DFT results

According to r2SCAN+rVV10, Ba$_2$Bi$_5$Pt (space group I4mm, no. 107) has a first-neighbor distance r(Pt–Bi) of 2.74 Å and a first-neighbor distance r(Ba–Bi) of 3.59 Å. Experimentally, GaLaOS2 (Pbcm) has a band gap of 3.0 eV (diffuse reflectance). At the PBEsol level, GaLaOS$_2$ (space group Pca2$_1$, no. 29) shows a computed E$_g$ (direct) of 2.191 eV. At the r2SCAN level, Mg8Hg4Ti8O11 (space group P-3m1) (remark: the magnetic order is undecided) shows a total magnetic moment per atom of 0.00 Bohr magnetons per atom. According to HSE06, the fluorine-zirconium pair (F$_{\mathrm{O}}$–Zr$_{\mathrm{Al}}$) in corundum (aluminum(III) oxide) (remark: another spin is within 0.1 eV) has a M$_{tot}$ (q = 0) of 0 μB. According to r2SCAN, BiMg$_3$Rh$_4$ (space group R$\bar{3}$m, no. 166) has a real part of the dielectric function at 633 nm of -0.59 and an ε$_2$ at 633 nm of 20. At the r2SCAN+SOC level, Ag2Co2GeO6 (space group C2/m) shows a magnitude of the valence-band spin splitting of 0.00 meV, a valence-band spin-splitting coefficient α of 0.00 eV Å, a SOC-induced conduction-band spin splitting of 0.00 meV and a spin-splitting parameter α of the conduction band of 0.00 eV Å. According to r2SCAN, AlAuV$_2$ (space group P4/mmm, no. 123) has a D(E$_F$) of 0.37 per eV per atom. According to r2SCAN+D4, BaCuO$_5$Yb$_2$ (space group Pnma, no. 62) has a m$_{spin}$(Yb) of 0.93 μB and a m$_{spin}$(Cu) of 0.60 μB. According to r2SCAN, InPtYb (space group P$\bar{6}$2m, no. 189) has a Fermi-level DOS including spin-orbit effects of 1.66 per eV per atom. According to r2SCAN+U, SrFeP2O7 (space group P21/c) has a total magnetic moment per atom of 0.00 Bohr magnetons per atom. According to r2SCAN, BeN$_2$P (space group Aea2, no. 41) has a theoretical density of 3.10 g/cm3, a ΔE vs. competing phases of 168 meV atom⁻¹ and an energy of cohesion of 5.02 eV/atom. According to r2SCAN+SOC, C$_{18}$H$_9$BBrF$_2$N$_3$ (space group P$\bar{1}$, no. 2) has a r²SCAN energy gap with spin-orbit interaction of 1.62 eV. At the r2SCAN level, AlLa$_2$Pt$_6$ (space group P$\bar{3}$m1, no. 164) shows an unscreened free-carrier plasma energy ħω_p of 3.71 eV, a minimum principal-axis bare plasma energy ħω_p,min of 3.53 eV, an energy of the lowest plasmon mode of 11.83 eV, a percentage of solar radiation absorbed by an opaque slab of 45 %, a luminous transmittance of a 10 nm thick film of 18 % and a hyperbolic bandwidth of 0.00 eV. According to r2SCAN, Pd$_3$Ti$_2$ (space group Cmcm, no. 63) (remark: metallic, and in good metals electrons carry most of the heat) has a κ$_{el}$ at 300 K from the Wiedemann–Franz relation of 15 W/mK, a Pugh's ratio B/G of 4.03, a longitudinal sound velocity of 5.04 km s⁻¹, a transverse elastic wave velocity v$_t$ of 2.18 km s⁻¹, a v$_m$ of 2.46 km s⁻¹, a θ$_D$ of 294 K and a minimum lattice thermal conductivity κ$_{min}$ of 0.84 W/mK. At the PBEsol level, Co$_{12}$Ta$_3$Ti (space group Immm, no. 71) shows a mean Ta–neighbor distance (12 nearest neighbors) of 2.550 Å. According to HSE06, MgSi$_2$SrZn$_2$ (space group P$\bar{3}$m1, no. 164) has an incompressibility of 58 GPa.